First-principles data

When Sr3USc2P6 (C2/m) is calculated with DFT-HSE06, the theoretical min. direct gap is 1.44 eV, the bandgap calculated with spin–orbit coupling (SOC) is 1.13 eV and the theoretical smallest same-k valence-to-conduction gap with SOC is 1.45 eV.

When Pb5AuCl12 (C2/m) is calculated with r2SCAN+rVV10, the occupation n_6s per Pb atom is 2.0, the band center ε_6s − E_VBM of occupied Pb states is -6.89 eV, the occupation n_6p per Pb atom is 1.2, the occupation n_5d per Au atom is 9.3, the band center ε_5d − E_VBM of occupied Au states is -3.28 eV and the occupation n_3p per Cl atom is 5.4.

When Cd1 Ir1 Sr1 Zn1 (Cm, no. 8) is calculated with r2SCAN+rVV10, the V/N is 23.9 Å³ per atom.

We ran DFT-r2SCAN on ordered Na0.5Li0.5ScS2 (P3m1, no. 156) and found that its conduction-band effective mass is 0.87 m_e.

When electrons as charge carriers in Ag1 Cu1 O4 Y2 (P-6m2, no. 187) is calculated with HSE06+SOC, the maximum PF/τ at 300 K is 3.6 ×10¹⁰ W/(m K² s), the maximum PF/τ at 600 K is 8.2 ×10¹⁰ W/(m K² s) and the maximum PF/τ at 900 K is 16 ×10¹⁰ W/(m K² s).

We ran DFT-r2SCAN on Ir1 Sb2 Sc6 (P-62m, no. 189) and found that its η of the EFG at Sb is 0.00.

We ran DFT-r2SCAN on the TaS2/InAs(001) metal-semiconductor junction and found that its interfacial energy per unit area (γ_int) is 0.17 J/m².

We ran r2SCAN+rVV10 on the (100) surface of CuAu-ordered Ga2SbAs (P-4m2) (ending in GaSb over GaAs, from the bulk band edges) and found that its conduction band minimum below the vacuum level is 4.50 eV.

When H4 Na2 Pd1 (I4/mmm, no. 139) is calculated with DFT-r2SCAN, the V/N is 12.8 Å³ per atom.

When LaCuSi (P63/mmc) is calculated with DFT-r2SCAN, the V/N is 21.5 Å³ per atom. Experimentally, it has a volume of 21.41 Å³/atom (diffraction).

We ran r2SCAN+rVV10 on Au2 Sb1 Te2 (P-3m1, no. 164) and found that its 450 nm reflectance is 63 %, its 550 nm reflectance is 70 %, its 633 nm reflectance is 71 % and its 650 nm reflectance is 70 %.

We ran DFT-r2SCAN on Ir1 Si2 Zr2 (P4/mbm, no. 127) and found that its stiffness coefficient c11 is 345 GPa, its stiffness coefficient c12 is 122 GPa, its stiffness coefficient c13 is 128 GPa, its stiffness coefficient c33 is 254 GPa, its stiffness coefficient c44 is 121 GPa and its stiffness coefficient c66 is 136 GPa.